DFT results

YMnNi₄ (Cmmm) by DFT-r2SCAN → d ln μ/d ln V of the magnetic moment μ 0.62, modulus of hydrostatic compression 143 GPa
GeNb₃S₆ (P6₃/mcm) by DFT-r2SCAN → Ge-4s N(E_F) per eV per Ge atom 0.016, Ge-4p N(E_F) per eV per Ge atom 0.075, Nb-4d N(E_F) per eV per Nb atom 0.74, S-3p N(E_F) per eV per S atom 0.079
Na₃YBr₆ (sodium yttrium bromide) (P2₁/c) by DFT-r2SCAN → net spin moment 0.00 μB/atom
half-Heusler TiPtGe (F-43m), Rh substituting for Ti, 1 in 8 by TASK → net magnetic moment of the simulation cell (spin only) 1 μB, maximum spin magnetic moment on a single atom 0.650 μB
Ce2Y2UO10 (R-3m) by DFT-r2SCAN → net spin moment 0.00 μB/atom
NbI₅ (niobium pentaiodide) (P1̄), at 6 GPa by DFT (LDA) → calculated minimum vertical band gap 0.349 eV
Si(111)/MgSe₂(100) by r2SCAN+rVV10 with HSE06 band edges → VBO (film − the substrate) 1.36 eV, CBO (film − the substrate) -0.193 eV
In₃Sc₃WO₁₂ (R3̄), disordered solid solution by DFT-r2SCAN → ΔE_mix 15.5 meV atom⁻¹, regular-solution coefficient of the mixing energy 0.196 eV per shared site, ρ_calc 6.31 g/cm³, unit-cell volume increase over the Vegard value 0.2 %
C₁₀H₁₁Cl₅N₂Re (P2₁/m) by r2SCAN+rVV10 → distance to the convex hull 181 meV atom⁻¹, cohesive energy 4.66 eV atom⁻¹, ρ_calc 2.40 g/cm³, DFT+SOC formation energy -0.282 eV atom⁻¹
MnIn₂HfO₆ (R3) by r2SCAN+U → energy separation to the next valence band of the same spin 0.00 eV
full-Heusler Fe₂VGe by DFT-r2SCAN → ⟨q_Bader⟩(Fe) -0.24 e, ⟨q_Bader⟩(V) 0.93 e, ⟨q_Bader⟩(Ge) -0.44 e
HfZrO₄ (HZO) (P1̄) by DFT-r2SCAN → α_a (300 K) 5.6 ppm/K, coefficient of linear thermal expansion (CLTE) parallel to b at room temperature 1.7 ppm/K, linear thermal expansion coefficient along the c axis at room temperature 9.7 ppm/K
Ba₂Pd₃AgSb₄ (P4̄m2) by r2SCAN+rVV10 → optical reflectivity R at 450 nm 32 %, optical reflectivity R at 550 nm 33 %, optical reflectivity R at 633 nm 51 %, optical reflectivity R at 650 nm 52 %
WCu₄ (I4/mmm) by MACE-MPA-0 (machine-learned potential) → Voigt–Reuss–Hill shear modulus 56.70 GPa, aggregate Young's modulus Y (VRH) 152.0 GPa, second-order elastic constant C11 281.7 GPa, second-order elastic constant C12 90.33 GPa, second-order elastic constant C13 128.3 GPa, second-order elastic constant C33 186.8 GPa
Ca₄Bi₂Te (I4̄2d) by r2SCAN+rVV10 → r.m.s. amplitude of thermal vibration of Ca along the c-axis at T = 298 K 0.116 Å, rms displacement of Ca perpendicular to c at 298 K 0.113 Å, r.m.s. amplitude of thermal vibration of Bi along the c-axis at T = 298 K 0.099 Å, rms displacement of Bi perpendicular to c at 298 K 0.099 Å, r.m.s. amplitude of thermal vibration of Te along the c-axis at T = 298 K 0.116 Å, rms displacement of Te perpendicular to c at 298 K 0.103 Å
InGeTe₂ (R3̄m), +3% biaxial strain in the (0001) plane by DFT-PBEsol → bulk resistivity × MFP, basal plane 16.34 10⁻¹⁶ Ω m², c-axis resistivity–mean free path product 13.29 10⁻¹⁶ Ω m², total energy per atom referenced to zero strain 8.680 meV atom⁻¹, avg. in-plane stress (+ = tension) 1.684 GPa
RhAsSe (P2₁) by r2SCAN+rVV10 → volume per atom 17.6 Å³ per atom
SiGeC₂ (Ama2) by DFT-r2SCAN → volume per atom 14.2 Å³ per atom
Cd₄SSe₂Te (Amm2), at 8 GPa by LC-ωPBE → calculated bandgap energy 5.85 eV
MgZr₃Pd₄ (I4/mmm) by DFT-r2SCAN → average Bader volume of Mg 5.6 Å3, average Bader volume of Zr 14.6 Å3, average Bader volume of Pd 23.5 Å3
La₂Nb₃Si₄ (Pnma) by DFT-r2SCAN → calculated bandgap energy 0.00 eV
CaIr₂B₂ (Fddd) by HSE06+SOC → intrinsic σ/τ along the a axis at room temperature 80 ×10¹⁸ per Ω m s, intrinsic σ/τ along the a axis at 600 K 82 ×10¹⁸ per Ω m s, intrinsic σ/τ along the a axis at 900 K 85 ×10¹⁸ per Ω m s, σ_bb/τ at zero doping and T = 300 K 170 ×10¹⁸ per Ω m s, σ_bb/τ at zero doping and T = 600 K 170 ×10¹⁸ per Ω m s, σ_bb/τ at zero doping and T = 900 K 180 ×10¹⁸ per Ω m s
Pr₂Co₂I (P6₃/mmc) by r2SCAN+rVV10 → real relative permittivity (n² − k²) at 633 nm 7.2, ε_2 at 633 nm 17
PrBi2O4I (P4/mmm) by DFT-r2SCAN → volume per atom 19.5 Å³ per atom [experiment: volume = 18.94 Å³/atom (diffraction)]